formula, symmetry, system, functional, result, expt.
tetragonal Al₃Fe₄, "I4/mmm, No. 139", -, PBEsol+DMFT, γ_el 188.23 mJ/(mol K²), -
orthorhombic CaIr₂NbZn, "F222, No. 22", -, PBEsol+DMFT, γ_el 5.680 mJ/(mol K²), -
SrCeCuS4, P21/m, -, r2SCAN, distance to the convex hull 24 meV/atom; cohesive energy E_c 4.72 eV per atom; density of states at the Fermi energy 0.29 per eV per atom; bare Sommerfeld coefficient 4.83 mJ/(mol K²); crystal density 4.59 g/cc, -
tetragonal MoNZr(100), "P4/nmm, No. 129", 4.8 Å film, PBEsol+DMFT, γ_el 10.164 mJ/(mol K²), -
tetragonal FeMnNi₆, "P4/mmm, No. 123", -, r2SCAN, distance to the convex hull 0.0 meV/atom; cohesive energy E_c 4.65 eV per atom; density of states at the Fermi energy 0.43 per eV per atom; bare Sommerfeld coefficient 8.00 mJ/(mol K²); crystal density 8.73 g/cc, -
FeIr5, P2/m, -, r2SCAN, distance to the convex hull 17 meV/atom; cohesive energy E_c 6.78 eV per atom; density of states at the Fermi energy 0.77 per eV per atom; bare Sommerfeld coefficient 10.86 mJ/(mol K²); crystal density 20.19 g/cc; formation energy per atom including spin-orbit coupling -0.075 eV per atom, -
orthorhombic CsCuO, "Cmcm, No. 63", -, "r2SCAN+rVV10, harmonic", high-to-low edge ratio of the lowest-lying vibrational band gap at the r2SCAN level (1 if no gap opens) 1.18; zero-point energy E_ZP from r2SCAN phonons 39.3 meV/atom; phonon entropy at 298 K calculated with r2SCAN 113.1 J/(mol K), -
monoclinic Bi₂CsPd₂, "C2/m, No. 12", -, r2SCAN+rVV10, distance to the convex hull 18 meV/atom; cohesive energy E_c 3.33 eV per atom; density of states at the Fermi energy 0.33 per eV per atom; bare Sommerfeld coefficient 3.85 mJ/(mol K²); crystal density 8.29 g/cc; formation energy per atom including spin-orbit coupling -0.348 eV per atom, -
tetragonal As₂CaCu₆, "P4/mmm, No. 123", -, r2SCAN, distance to the convex hull 46 meV/atom; cohesive energy E_c 3.75 eV per atom; density of states at the Fermi energy 0.28 per eV per atom; bare Sommerfeld coefficient 6.03 mJ/(mol K²); crystal density 6.94 g/cc, -
orthorhombic BrSeSr, "Cmce, No. 64", -, r2SCAN+rVV10, distance to the convex hull 50 meV/atom; cohesive energy E_c 4.00 eV per atom; density of states at the Fermi energy 0.17 per eV per atom; bare Sommerfeld coefficient 1.17 mJ/(mol K²); crystal density 4.53 g/cc, -
orthorhombic Pd₃Se, "Immm, No. 71", -, r2SCAN, distance to the convex hull 117 meV/atom; cohesive energy E_c 3.80 eV per atom; density of states at the Fermi energy 0.73 per eV per atom; bare Sommerfeld coefficient 6.88 mJ/(mol K²); crystal density 10.49 g/cc, -
rhombohedral Co₃Cu, "R3̄m, No. 166", -, r2SCAN, distance to the convex hull 71 meV/atom; cohesive energy E_c 4.45 eV per atom; density of states at the Fermi energy 0.70 per eV per atom; bare Sommerfeld coefficient 6.60 mJ/(mol K²); crystal density 9.11 g/cc, -
δ-Al3Ni2, P-3m1, -, PBEsol+DMFT, γ_el 3.355 mJ/(mol K²), -
tetragonal HfNiRuV, "P4mm, No. 99", -, PBEsol+DMFT, γ_el 11.356 mJ/(mol K²), -
tetragonal MnNi₄PtRu₂, "P4/mmm, No. 123", on the lattice of MnCo2PtNi4, PBEsol+DMFT, γ_el 48.784 mJ/(mol K²), -
rhombohedral K₄Pa₃Se₈U, "R3̄m, No. 166", -, r2SCAN+rVV10, distance to the convex hull 19 meV/atom; cohesive energy E_c 4.82 eV per atom; density of states at the Fermi energy 0.37 per eV per atom; bare Sommerfeld coefficient 13.8 mJ/(mol K²); crystal density 6.13 g/cc; formation energy per atom including spin-orbit coupling -1.567 eV per atom, -
tetragonal InP, "P4₂/mnm, No. 136", -, r2SCAN, wavenumber of the lowest-lying optical phonon at the Brillouin zone centre (negative if imaginary) 18.00 1/cm; average linear thermal expansion coefficient at 300 K 4.344 ppm/°C; Grüneisen coefficient at a temperature of 300 K 0.585; C_p at 300 K 45.38 J/(mol K); entropy at 298.15 K 64.58 J/(mol K), "InP (F-43m): linear thermal expansion coefficient 4.5 10⁻⁶/K (300 K), Grüneisen parameter 0.6 (high-temperature value, thermal expansion), standard entropy 59.8 J/(mol K) (298.15 K, evaluated compilation); InP (cubic, F-43m): heat capacity 45.44 J/(mol K)"
Ti₂ZnZr₃, -, "(110) slab, about 9 Å thick, with Hf for the outermost Ti", PBEsol+DMFT, γ_el 22.470 mJ/(mol K²), -
monoclinic Nb₅Ti, "C2/m, No. 12", -, PBEsol+DMFT, γ_el 29.478 mJ/(mol K²), -
BiPtRhIrO6, P2/m, -, "a learned potential, quasi-harmonic to first order, at constant pressure, without any electrons' part, on a structure that the potential relaxed and DFT didn't", molar heat capacity C_p at 300 K using a machine-learning force field 187 J/(mol K), -
orthorhombic GaMg₂, "Pnma, No. 62", -, r2SCAN, distance to the convex hull 12 meV/atom; cohesive energy E_c 2.23 eV per atom; density of states at the Fermi energy 0.32 per eV per atom; bare Sommerfeld coefficient 2.25 mJ/(mol K²); crystal density 3.31 g/cc, "GaMg2 (P-62c): density 3.25 g/cm³ (single crystal, X-ray density)"
tetragonal MnNiSe₂, "P4/mmm, No. 123", -, r2SCAN+rVV10, distance to the convex hull 92 meV/atom; cohesive energy E_c 4.00 eV per atom; density of states at the Fermi energy 0.11 per eV per atom; bare Sommerfeld coefficient 1.04 mJ/(mol K²); crystal density 6.31 g/cc, -
orthorhombic S₂SnY₄, "Cmcm, No. 63", -, r2SCAN+rVV10, distance to the convex hull 27 meV/atom; cohesive energy E_c 5.49 eV per atom; density of states at the Fermi energy 0.71 per eV per atom; bare Sommerfeld coefficient 11.76 mJ/(mol K²); crystal density 5.15 g/cc; formation energy per atom including spin-orbit coupling -1.639 eV per atom, -
monoclinic MnS₆Ti₂, "C2/m, No. 12", -, "r2SCAN+rVV10, harmonic, at constant volume", harmonic heat capacity at 298 K by r2SCAN 198.9 J/(mol K), -